Simulation summary

Nd1 Te2 Tl1 in R-3m by r²SCAN+rVV10 (remark: 4f levels left out) → calculated electronic band gap 0.71 eV
Hg1 O4 S1 in Pmn21 by r²SCANh → calculated electronic band gap 2.94 eV [experiment: band gap = 4.13 eV (298 K, UV-Vis-NIR transmittance)]
Co1 Cu2 Pt1 Sn2 Zr2 in P-4m2 by HSE → calculated electronic band gap 0.00 eV
NaTlIn2Cl4 in P2/m by HSE → calculated electronic band gap 1.90 eV
Se3 V2 in R-3 by r²SCAN → calculated electronic band gap 0.00 eV
Ag1 In2 Na1 S4 in I-4 by HSE → calculated electronic band gap 2.22 eV
Co1 W2 in I4/mcm by PBEsol+DMFT → calculated electronic band gap 0.00 eV
K2 Pt1(111) in Fm-3m, 8.6-Å-thick slab by HSE → calculated electronic band gap 2.09 eV